InP₃ (R3̄m) by DFT-r2SCAN → absorption of a small sphere in water (400 to 700 nm) 8.6 μm²/μm³, absorption of a small sphere in water (700 to 1350 nm) 1.1 μm²/μm³
pyrite-type RuO₂ by optB86b-vdW → elastic constant C33 481 GPa, elastic constant C44 166 GPa, elastic constant C66 166 GPa [expt.: C44 144 GPa (Brillouin scattering)]
La₃IrBiO (P2₁/m) by r²SCAN+rVV10 → electrons per atom (filled shells, Bi 6s) 1.6, band centre from the Fermi level (filled shells, Bi 6s) -10.35 eV, electrons per atom (filled shells, Bi 6p) 3.7, band centre from the Fermi level (filled shells, Bi 6p) -1.72 eV, electrons per atom (filled shells, O 2p) 4.6, band centre from the Fermi level (filled shells, O 2p) -4.74 eV
ZrAgAu4 (F-43m), on the lattice of ZrAgCu4 by MACE-MPA-0 (machine-learned potential) (remark: without LO-TO splitting) → highest zone-center phonon frequency 441 cm⁻¹
AgC4N3 (Ima2) by r²SCAN+rVV10 → density 2.77 g/cm³, energy above competing phases 525 meV/atom, cohesive energy 5.54 eV/atom
CdInPS (R3m) by AMSET without the carriers' screening of phonons (r²SCAN's bands fitted to HSE06's, with spin-orbit coupling) → share of polar phonons in the pure crystal's scattering of electrons at 900 K 95 %, ratio of the best axis's peak power factor with electrons at 900 K by AMSET to the worst axis's at that doping 1.2, peak power factor with electrons at 900 K by AMSET along the best axis 6.7 μW/(cm K²), conductivity with 10¹⁹ electrons per cm³ at 900 K by AMSET 147 S/cm, mobility with 10¹⁹ electrons per cm³ at 900 K by AMSET 92 cm²/(V s)
(111)-oriented Cr₂SiO₄ surface (Fddd), Cr termination above O by r²SCAN+U → moment within spheres of topmost atoms (Cr) 2.96 μB
Nd₂NiO₄ (I4/mmm) by r²SCAN+U shifted to the HSE06 gap (remark: 4f levels left out) → theoretical onset above band gap 1.81 eV, onset of direct absorption at 10 per μm 5.26 eV, direct absorption at 589 nm 0.00 per μm, efficiency of an ideal solar cell 0.5 μm thick by direct absorption 0.1 %